First-principles data

Na3ClF2 in #164 | r2SCAN | volume per atom 15.2 Å3/atom
FeIr2Ga4 in C2/m | r2SCAN | volume per atom 14.9 Å3/atom
WTi2Al3 in #38 | r2SCAN | volume per atom 15.6 Å3/atom
InBiTe2 in #8 | r2SCAN | volume per atom 35.6 Å3/atom
CaFeO3 in #62 | r2SCAN | volume per atom 10.5 Å3/atom
NbAu2Zn3 in P4/mmm | PET-OMat-S (machine-learned potential) | volume per atom 16.2 Å3/atom
Nd2CuO4 in #139 | PBEsol | volume per atom 12.7 Å3/atom; vs lab value: volume = 13.53 Å³/atom (diffraction)
ordered LiIn0.5Ga0.5Se2 in #82, at 3 GPa | PBEsol+D3(BJ) | volume per atom 22.1 Å3/atom
Y2(CN2)3 in #167 | r²SCAN+rVV10 | volume per atom 16.1 Å3/atom
Cd3Zn3S2Se4 in #156, -0.8% uniaxial strain along [1-100] | r2SCAN | volume per atom 24.5 Å3/atom
Li2Pd3B in #212 | BLYP | volume per atom 13.8 Å3/atom; vs lab value: volume = 12.83 Å³/atom (diffraction)
ReSSe in F-43m | LAK | volume per atom 19.7 Å3/atom
C15H12FN3O2 in P-1 | r²SCAN+rVV10 | volume per atom 9.7 Å3/atom
Fe(SeO4)Cl in #129 | r²SCAN+U | volume per atom 14.9 Å3/atom
Zr3Au2Al in #123 | r2SCAN | volume per atom 19.3 Å3/atom
Pt6AgAu in P4/mmm, +1.5% biaxial strain in the (001) plane | EAM (force field) | volume per atom 15.4 Å3/atom